First-principles data

hybrid DFT (HSE06) run on YIn2GaS6 (C2/c) finished: theoretical band gap = 2.75 eV
hybrid DFT (HSE06) run on C₂₀H₁₀La₂O₁₈ (P1̄, triclinic) finished: theoretical band gap = 3.82 eV
DFT (LDA) run on TiOsGa2 (F-43m), on the lattice of TiOsAl2 finished: theoretical band gap = 0.00 eV
hybrid DFT (HSE06) run on Li2AlF6 (P42/mnm) finished: theoretical band gap = 0.32 eV
SOGGA11-X run on KTaO3 (Amm2) finished: theoretical band gap = 5.63 eV [lab value: KTaO3 (Pm-3m): band gap 3.5 eV (powder, diffuse reflectance)]
DFT (r2SCAN) run on Ba₂PdAl₂Si₃S₁₂ (I4/mcm, tetragonal) finished: theoretical band gap = 2.00 eV
optB86b-vdW run on ScHf₃O₂S₂ (P3m1, trigonal) finished: theoretical band gap = 0.00 eV
hybrid DFT (HSE06) run on Ba3SrYb2Re2O12 (Cm) finished: theoretical band gap = 0.64 eV